* ordered Mg0.75Cd0.125Zn0.125Se (Cmmm): GGA-PBEsol theoretical electronic band gap 0.29 eV
* Zr5S9Cl2 (C2/m): r²SCAN total magnetic moment per atom 0.00 μB/atom
* CrSiAs (C2/m): r²SCAN highest Γ-point phonon frequency without LO–TO splitting 432 cm^-1, wavenumber of the softest optical phonon 153 cm^-1, r.m.s. frequency √⟨ω²⟩ of the vibrational modes 253 cm^-1
* Sc2InN3 (I4/mmm), (001) in-plane biaxial strain of +0.75%: PBE0 theoretical electronic band gap 2.34 eV
* CuInTe2 (I-42d): r²SCAN total magnetic moment per atom 0.00 μB/atom
* Mo2P (Amm2): r²SCAN V/N 14.8 Å³ per atom
* RbKSe (P-62m): r2SCAN+rVV10 total magnetic moment per atom 0.00 μB/atom
* cubic SrF2 (Fm-3m), at 10 GPa: GGA-PBE V/N 14.9 Å³ per atom; vs measured: SrF2 (Fm-3m) at ambient pressure: volume 16.26 Å³/atom (diffraction)
* cubic Laves phase LuCo2 (Fd-3m): a learned potential, quasi-harmonic to first order, on a structure that the potential relaxed and DFT didn't direction-averaged linear CTE at 300 K (MLIP) 12.0 10⁻⁶/K, MLIP-predicted mean CLTE, 300 K to 1000 K 12.5 10⁻⁶/K, average Grüneisen parameter at 300 K from a machine-learning potential 1.61, MLIP-predicted isochoric thermal pressure coefficient at 300 K 4.28 MPa/K, MLIP-predicted coefficient of thermal expansion αa at 300 K 12.0 10⁻⁶/K, αb (300 K, MLIP) 12.0 10⁻⁶/K
* Fr2CeI4Br2 (Imm2): r2SCAN+rVV10 total magnetic moment per atom 0.00 μB/atom
* ScCuS2 (P3m1): GGA-PBEsol ΔEf -1.35 eV per atom
* ScNbS4 (P2): r²SCAN ΔEf -1.48 eV per atom
* BaCd2As2 (I4/mmm): r²SCAN total magnetic moment per atom 0.00 μB/atom
* Ca2YbRuO6 (P21/c): a study of an altermagnet's splitting in HSE06 (with r2SCAN's k-mesh correction) mean AM spin splitting at the HSE06 level 0.034 eV
* ordered MgTe0.25Se0.75 (Cm): PET-OMAD-S (machine-learned potential) bulk modulus K 43 GPa
* LiWF6 (P-1): r2SCAN+U density 4.92 g/cm^3, E_compound − E_competing phases -28 meV per atom
* LiSbS2 (Cc): HSE06 theoretical minimum direct band gap 1.28 eV, density 3.61 g/cm^3
* CoTaO4 (P2/c): r²SCAN (remark: without LO-TO splitting) highest-frequency Γ mode without LO–TO splitting 822 cm^-1
* Ta2NbWO6 (Cm): GGA-PBEsol density 10.90 g/cm^3, average nearest-neighbor distance ⟨dNN⟩ 2.062 Å, cell length a 11.84 Å, unit cell dimension b 2.769 Å, c 7.466 Å, β (conventional cell) 113.9 °
* K2AuP (Cmcm), cell parameters taken from K2AgP: GGA-PBEsol theoretical minimum direct band gap 0.888 eV
* Rb2PdC2 (P-3m1): HSE06@PBE theoretical minimum direct band gap 2.501 eV; vs measured: smallest direct gap 2.77 eV (powder, diffuse reflectance)
* Al3NP2 (P3m1), -1.6% biaxial strain in the (11-20) plane: r²SCAN (11-20) out-of-plane strain 1.220 %
* CuAu-ordered Ga0.5Al0.5N, +2.4% (001) biaxial strain, out-of-plane dimension fixed: PBE+D3(BJ) electron band mass 0.23 m_0
* VReCl6 (R3): r2SCAN+U largest site-resolved magnetic moment 2.40 Bohr magnetons, saturation magnetic polarisation Js 0.00 T, energy of the lowest non-ferromagnetic order relative to the ferromagnetic state -42 meV per magnetic atom